crystal	symmetry	system	method	remark	result	lab value
SrCa	P4/mmm	-	PBEsol	-	DOS near E_F (about ±0.4 eV) 1.298 states/eV per atom; Voigt–Reuss–Hill shear modulus 6.86 GPa; Young's modulus E in the Hill approximation 17.80 GPa; highest Γ-point phonon frequency of the simulation cell 141.7 cm⁻¹; mixing energy relative to Ca and Sr in the Fm3̄m structure 16.39 meV atom⁻¹; Poisson's ratio (Hill) 0.299	-
WSBr4	I4	-	r²SCAN+D4	-	potential well depth ΔE of the polar state 127.1 meV atom⁻¹; energy barrier for polarization reversal 127.1 meV atom⁻¹	-
Cs₂O₁₀Rb₃Sc₅	C2/m, #12	-	r²SCAN+rVV10	-	E_ST(h⁺) 0.44 eV; ε_STH − ε_VBM 1.45 eV	-
S₂Se₂Ta₃	Cm, #8	-	PBE	-	average bond length from S to its 4 closest atoms 2.541 Å; average bond length from Se to its 4 closest atoms 2.640 Å	-
CKNSe	P2₁/c, #14	start: r²SCAN	G0W0@r²SCAN	-	smallest direct energy gap from single-shot GW with r²SCAN orbitals and eigenvalues 6.60 eV; energy difference between the lowest direct and fundamental quasiparticle gaps (G₀W₀, r²SCAN starting point) 0.00 eV	-
Cs₂O₅V₂	C2/m, #12	-	r²SCAN	-	crystallographic density D_x 4.74 g/cc; energy relative to competing phases 43 meV atom⁻¹; energy of cohesion 5.25 eV/atom	-
LiRhO2	R-3m	-	MACE-MPA-0 (machine-learned potential)	-	cell volume per atom 12.4 Å^3/atom	-
CHfNb₂	P6₃/mmc, #194	-	PET-OMat-S (machine-learned potential)	without LO-TO splitting	highest Γ-point phonon frequency 579 cm⁻¹	-
CSTi₂ MAX phase	-	at 8 GPa	LDA	-	calculated E_g 0.00 eV	CSTi2 (MAX phase, P63/mmc) at ambient pressure: band gap = 0 eV (a metal, no gap)
F₄Na₄NiO	P4/nmm, #129	-	r²SCAN+U	-	crystallographic density D_x 3.58 g/cc; energy relative to competing phases 58 meV atom⁻¹	-
Pt5In6	P4/mmm	-	PBE	-	cell volume per atom 19.5 Å^3/atom	-
KLiTe	P4/nmm, #129	-	PET-OMat-S (machine-learned potential)	-	directionally averaged lattice thermal conductivity κ_L at 300 K 1.868 W/mK; κ_lat ⊥ c at 300 K 2.222 W/mK; lattice contribution to the c-axis thermal conductivity at 300 K 1.160 W/mK; lattice thermal conductivity (κ_xx + κ_yy + κ_zz)/3 at 300 K with one isotope per element 1.922 W/mK	-
NaSiSn	P4/nmm, #129	-	LDA	-	DOS near E_F (about ±0.2 eV) 0.300 states/eV per atom	-
F₄OPb₂	C2/c, #15	-	r²SCAN	-	ΔH_f -2.05 eV/atom	-
Cl₂CoO₈	R3̄, #148	-	r²SCAN+rVV10	-	ΔH_f -0.20 eV/atom	-
HNSr₂	R3̄m, #166	+2.4% uniaxial strain along [11-20]	PBEsol	-	isotropic aggregate V_P 4.523 km/s; v_t (polycrystal) 2.756 km/s; Debye temperature from elastic constants 337.1 K	-
CoB	Pm-3m	-	r²SCAN	-	cell volume per atom 7.4 Å^3/atom	CoB (Pnma): volume = 7.86 Å³/atom (diffraction)
Mg₇NiO₈	P4/mmm, #123	-	r²SCAN+U	-	crystallographic density D_x 3.99 g/cc; energy relative to competing phases 1 meV atom⁻¹	-
CoI₅W	C2/m, #12	-	r²SCAN+U+rVV10	-	crystallographic density D_x 5.49 g/cc; energy relative to competing phases 40 meV atom⁻¹	-
BiF3	Fm-3m	-	r²SCAN	-	hole effective mass in the heaviest direction 2.07 m₀; splitting between the top two valence bands at the VBM 0.51 eV; minimum interband spacing to the next-higher band over near-edge electron states 2.37 eV; closest approach in energy of the top valence band to the next lower band around the VBM 0.15 eV; average effective mass of the heavier carrier 2.07 m₀; electron–hole mass asymmetry (larger mean mass divided by smaller) 3.56	-
Ni3Cu	Pm-3m	double counting: fixed, kelvin: 600	PBEsol+DMFT at 600 K with a fixed double counting, paramagnetic	-	energy gap from paramagnetic DMFT 0.0 eV; effective mass enhancement from dynamical mean-field theory 1.9; Sommerfeld coefficient γ per formula unit from DMFT 35.0 mJ/(mol K²); largest PM-state long-lived site magnetic moment along one axis calculated with DMFT 0.3 μB; largest DMFT instantaneous on-site magnetic moment (z component) 1.02 μB	-
F₄GdK	P4/mmm, #123	-	r²SCAN	-	elastic shear modulus 35 GPa; Young's modulus of elasticity 90 GPa	-
O₂Sn	I4/m, #87	-	r²SCAN	-	ΔH_f -1.76 eV/atom	O2Sn (rutile, P42/mnm): formation enthalpy = -138.8 kcal/mol
Al₆TaV	Cmmm, #65	-	r²SCAN	-	crystallographic density D_x 5.41 g/cc; energy of cohesion 4.62 eV/atom; density of states at the Fermi level 0.163 per eV per atom	-